formula & symmetry & case & measured & method & remark & result \\
\hline
BrCl$_3$GaNa & Cm & Cm order with 44% unlike pairs & - & MACE-MPA-0 (machine-learned potential) & doubtful: it relaxed to a cell whose proportions differ from the given one's by over 8% & mean atomic volume 35 Å^3/atom \\
C$_3$H$_6$ClN$_3$O$_4$ & Cmc2$_1$ & - & - & r2SCAN+rVV10 & - & ∂E$_g$/∂p 4.2 meV/GPa; calculated band gap volume deformation potential -0.08 eV; calculated V(∂E$_g$^dir/∂V) -0.75 eV; B 19.9 GPa \\
amorphous Al40Y21Si20Hf19 oxynitride with 14% N & - & - & - & r2SCAN meta-GGA & a learned potential made the glass & static dielectric constant 12.613 \\
wurtzite OZn & - & diffusion of the N$_\text{O}$-V$_\text{O}$ complex, q = +1 & - & RPA+ on r2SCAN's orbitals & this method missed its lab check & diffusion barrier in the (0 0 1) plane 1.66 eV \\
As$_2$O$_3$ & P31c & - & As2O3 (P21/c): volume 15.30 Å³/atom (diffraction) & DFT (PBEsol) & - & mean atomic volume 15 Å^3/atom \\
AlSe$_2$Sn & I4/mcm & - & - & r2SCAN with spin–orbit coupling & The undoped crystal's own electrons and holes change the coefficient by 10 μV/K or more up to 10²¹ per cm³ at 300 K, up to 10²¹ at 600 K and up to 10²¹ at 900 K, and the second set's often at heavier doping and lower temperature too. Those values, of which some even have their sign reversed, hang on the overlap, and on giving electrons and holes the same relaxation time. r2SCAN can close a real gap. HSE06 gives these bands no gap & intrinsic a-axis thermopower at 300 K -35 μV/K; intrinsic a-axis thermopower at 600 K -59 μV/K; intrinsic a-axis thermopower at 900 K -78 μV/K; intrinsic Seebeck coefficient along the c axis at 300 K 7 μV/K; intrinsic Seebeck coefficient along the c axis at 600 K 14 μV/K; intrinsic Seebeck coefficient along the c axis at 900 K 18 μV/K \\
ordered LaIn$_{0.5}$Ga$_{0.5}$ & Fm$\bar{3}$m & - & - & r2SCAN meta-GGA & - & E$_{form}$ -0.6 eV per atom \\
Ag$_2$Al$_9$Cu & P$\bar{3}$m1 & - & - & PET-OMat-S (machine-learned potential) & - & G$_{Hill}$ 7.12 GPa; Young's modulus (Voigt–Reuss–Hill average) 20.70 GPa; elastic constant C$_{11}$ 82.18 GPa; elastic constant C$_{12}$ 69.59 GPa; elastic constant C$_{13}$ 81.23 GPa; elastic constant C$_{33}$ 94.09 GPa \\
MgHf(BO3)2 & R-3 & - & - & r2SCAN+rVV10 & - & bulk modulus B 157 GPa \\
ordered AuCd$_{0.5}$Zn$_{0.5}$ & P4/mmm & - & - & DFT-LDA & - & E$_{form}$ -0.2 eV per atom \\
Ti$_{63}$W$_{23}$B$_{14}$ metallic glass & - & - & - & r2SCAN meta-GGA & a learned potential made the glass; some cells are partly ordered; not converged & Seebeck coefficient S at 300 K 2.5 μV/K \\
Au4AlSn & C2/m & - & - & r2SCAN meta-GGA & - & mean net atomic charge of Au from Bader analysis -0.67 e; mean net atomic charge of Al from Bader analysis 1.88 e; mean net atomic charge of Sn from Bader analysis 0.79 e \\
C$_4$H$_{12}$O$_6$P$_2$ & P$\bar{1}$ & - & - & HSE06 hybrid DFT & - & calculated direct band gap 8.11 eV; calculated band gap with SOC 8.00 eV \\
SiY$_2$Zn$_{16}$ & R3m & - & - & r2SCAN meta-GGA & - & Y 4d orbital occupancy per atom 3.0; E$_F$-referenced center of mass of the occupied Y 4d partial DOS -2.47 eV; Zn 3d orbital occupancy per atom 10; E$_F$-referenced center of mass of the occupied Zn 3d partial DOS -8.04 eV; Si 3p orbital occupancy per atom 3.9; E$_F$-referenced center of mass of the occupied Si 3p partial DOS -3.88 eV \\
ordered Hg$_{0.5}$Cd$_{0.5}$O & C2/m & - & - & QSGW with the vertex & - & bandgap E$_g$ (QSGW + vertex) 2.56 eV; vertex-corrected QSGW direct band gap 2.57 eV \\
AlCoMnNi & F$\bar{4}$3m & - & - & r2SCAN meta-GGA & - & Mn 3d projected DOS at the Fermi level (states/eV per Mn atom) 0.19; Co 3d projected DOS at the Fermi level (states/eV per Co atom) 0.17; Ni 3d projected DOS at the Fermi level (states/eV per Ni atom) 0.10; Al 3p projected DOS at the Fermi level (states/eV per Al atom) 0.19 \\
Zr6MnP2 & P-62m & - & - & r2SCAN meta-GGA & - & mean atomic volume 19 Å^3/atom \\
C$_{10}$H$_{12}$N$_2$O$_{10}$Zn$_2$ & P2$_1$/c & - & - & r2SCAN+rVV10 shifted to the HSE06 gap & - & n(0) 1.64; high-frequency dielectric constant 2.68; optical constant n at 589 nm 1.66; long-wavelength Δn 0.081; birefringence value (Δn) at λ = 589 nm 0.088; ν$_d$ 43 \\
body-centered tetragonal In (101)/cubic LuMg (111), fit 3 & - & - & - & r2SCAN+rVV10 & - & work of separation W$_{sep}$ 2.35 J m-2; minimum interfacial distance 3.02 Å; contact potential difference Φ(film) − Φ(substrate) 0.972 eV \\
GaPd$_2$ & Pnma & - & formation enthalpy -193.2 kJ/mol (powder, direct synthesis calorimetry) & revPBE & - & E$_{form}$ -0.6 eV per atom \\
GdK$_3$O$_8$P$_2$ & P2$_1$/m & - & - & r2SCAN meta-GGA & - & mean net atomic charge of K from Bader analysis 0.87 e; mean net atomic charge of Gd from Bader analysis 2.28 e; mean net atomic charge of P from Bader analysis 3.85 e; mean net atomic charge of O from Bader analysis -1.57 e \\
Ga$_9$In$_2$Sn & P4/mmm & - & - & r2SCAN meta-GGA & - & σ$_{abs}$/V for a small spherical nanoparticle in water at λ = 400–700 nm 2.6 μm²/μm³; σ$_{abs}$/V for a small spherical nanoparticle in water at λ = 700–1350 nm 0.87 μm²/μm³ \\
amorphous Si58C19H16O7 at 2.481 g/cm³ & - & - & - & r2SCAN+rVV10 & a learned potential made the glass; this method failed its lab check; its conductivities tend to be low & k$_{AF}$ (T = 100 K) 0.395 W/m·K; k$_{AF}$ (T = 150 K) 0.552 W/m·K; k$_{AF}$ (T = 200 K) 0.651 W/m·K; k$_{AF}$ (T = 250 K) 0.714 W/m·K; k$_{AF}$ (T = 400 K) 0.806 W/m·K; k$_{AF}$ (T = 500 K) 0.833 W/m·K \\
Chevrel phase LiMo$_6$Se$_8$ & R$\bar{3}$ & - & - & r2SCAN meta-GGA & - & Mo 4d orbital occupancy per atom 5.2; E$_F$-referenced center of mass of the occupied Mo 4d partial DOS -2.46 eV; Se 4p orbital occupancy per atom 4.4; E$_F$-referenced center of mass of the occupied Se 4p partial DOS -3.25 eV \\